Computed values

formula & space group & theory & volume [Å³ per atom] & experimental value \\
\hline
LuCuO$_3$ & Pbcm & MACE-MPA-0 (machine-learned potential) & 11.9 & - \\
β-cadmium tellurite & - & DFT-r2SCAN & 15.1 & volume = 14.95 Å³/atom (293 K, diffraction) \\